Computed values

[r2SCAN+rVV10] Bi3O2Se3 (space group I4/mmm): volume = 23 Å³/atom
[DFT-r2SCAN] KAu3S2 (space group P-3m1): volume = 27 Å³/atom
[DFT-r2SCAN] Cs2NaLaAs2 (space group P3m1): volume = 43 Å³/atom
[DFT-PBE] Na3Tl2Te (space group P-3m1): volume = 30 Å³/atom
[r2SCAN+rVV10] ThBeSi (space group P4/nmm): volume = 19 Å³/atom
[DFT-PBE] W2Be3B (space group P6_3/mmc): volume = 10 Å³/atom
[DFT-r2SCAN] Be3SiAs2Se2 (space group P-4m2): volume = 18 Å³/atom
[DFT-r2SCAN] CdTiS3 (space group I-42d): volume = 26 Å³/atom
[DFT-r2SCAN] K2NaAlH5 (space group Amm2): volume = 15 Å³/atom
[Stillinger-Weber (force field)] sphalerite (ZnS), at 10 GPa: volume = 18 Å³/atom; vs lab value: ZnS (F-43m) at ambient pressure: volume = 20.51 Å³/atom (diffraction)
[r2SCAN+rVV10] Hg2P2Se6 (space group R-3): volume = 25 Å³/atom; vs lab value: Hg2P2Se6 (C2/c): volume = 25.06 Å³/atom (diffraction)
[PET-OMat-S (machine-learned potential)] nickeline (NiAs), -1% biaxial strain in the (11-20) plane: volume = 14 Å³/atom; vs lab value: unstrained NiAs (P63/mmc): volume = 14.07 Å³/atom (diffraction)